Simulation summary

Q: What does SCAN give for orthorhombic lanthanum indium oxide (Pnma, orthorhombic)?
A: The ΔE$_f$ is -2.8 eV/atom.

Q: What does DFT-r2SCAN give for As$_4$Tb$_5$Te (Immm, orthorhombic)?
A: The ΔE$_f$ is -1.8 eV/atom.

Task: estimate the DFT-r2SCAN result for Li$_2$ZnS$_2$ (lithium zinc sulfide) (P3m1, trigonal).
Answer: ΔE$_f$ -1.3 eV/atom

Q: What does DFT-r2SCAN give for Ru$_{12}$Zn$_2$P$_7$ (ruthenium zinc phosphide) (P-6, hexagonal)?
A: The ΔE$_f$ is -0.5 eV/atom.

Task: estimate the DFT-HSE06 result for MgCuP (P-62m) (remark: doubtful: it includes the strain energy of another functional's geometry).
Answer: ΔE$_f$ -0.5 eV/atom

Task: estimate the DFT-r2SCAN result for RbLiTlSb (rubidium lithium thallium antimonide) (R3m, rhombohedral).
Answer: ΔE$_f$ -0.5 eV/atom

Q: What does DFT-r2SCAN give for AcB$_4$Ga$_3$O$_{12}$ (R32, rhombohedral)?
A: The ΔE$_f$ is -2.6 eV/atom.

Task: estimate the DFT-r2SCAN result for Mg2Ag2Zn (C2/m).
Answer: ΔE$_f$ -0.1 eV/atom

Task: estimate the DFT-r2SCAN result for tripotassium hydrogen diselenate (C2/c, monoclinic).
Answer: ΔE$_f$ -1.4 eV/atom

Task: estimate the r²SCAN+U result for UHg2NaCl6 (#225).
Answer: ΔE$_f$ -1.5 eV/atom

Task: estimate the DFT-PBE result for marcasite-type iron diselenide.
Answer: ΔE$_f$ -0.4 eV/atom
Experimentally, FeSe2 (Pnnm) has a formation enthalpy of -0.376 eV per atom (at 298 K).

Q: What does PET-MAD-S 1.6 (machine-learned potential) give for a two-dimensional (2D) nanosheet of Ga$_3$Na$_3$Se$_4$Te$_2$?
A: The ΔE$_f$ is -0.7 eV/atom.

Q: What does DFT-r2SCAN give for CoMnCr2Se6 (R3)?
A: The ΔE$_f$ is -0.6 eV/atom.

Task: estimate the r²SCAN+rVV10 result for C$_{17}$H$_{12}$F$_{12}$N$_{12}$ (I-4, tetragonal).
Answer: ΔE$_f$ -0.5 eV/atom

Q: What does PET-MAD-S 1.6 (machine-learned potential) give for Zn3NF3 (Pm-3m)?
A: The ΔE$_f$ is -1.7 eV/atom.

Q: What does RPA@r²SCAN give for MgNi2Ga (P4/mmm)?
A: The ΔE$_f$ is -0.3 eV/atom.

Task: estimate the r²SCAN+rVV10 result for KTlZrBr$_6$ (potassium thallium zirconium bromide) (P-31c, trigonal).
Answer: ΔE$_f$ -1.5 eV/atom

Task: estimate the DFT (LDA) result for CrPt$_6$Tl intermetallic (P4/mmm, tetragonal) (remark: doubtful: it includes the strain energy of another functional's geometry).
Answer: ΔE$_f$ -0.1 eV/atom

Q: What does DFT-HSE06 give for NiCo$_2$Si$_2$ (nickel cobalt silicide) (P3m1, trigonal)?
A: The ΔE$_f$ is -0.1 eV/atom.

Task: estimate the DFT-r2SCAN result for Li$_2$Mg$_3$Pt$_2$Ga intermetallic (P-4m2, tetragonal).
Answer: ΔE$_f$ -0.7 eV/atom

Q: What does DFT-r2SCAN give for Rb2CaThTe4 (P2/m)?
A: The ΔE$_f$ is -1.6 eV/atom.

Task: estimate the DFT-r2SCAN result for Be3AsN (R3c).
Answer: ΔE$_f$ -0.3 eV/atom

Task: estimate the r²SCAN+rVV10 result for Tl$_2$NpBr$_8$ (thallium neptunium bromide) (C2/m, monoclinic).
Answer: ΔE$_f$ -1.0 eV/atom

Task: estimate the DFT-r2SCAN result for NbNi$_2$Pt$_6$ intermetallic (C2/m, monoclinic).
Answer: ΔE$_f$ -0.4 eV/atom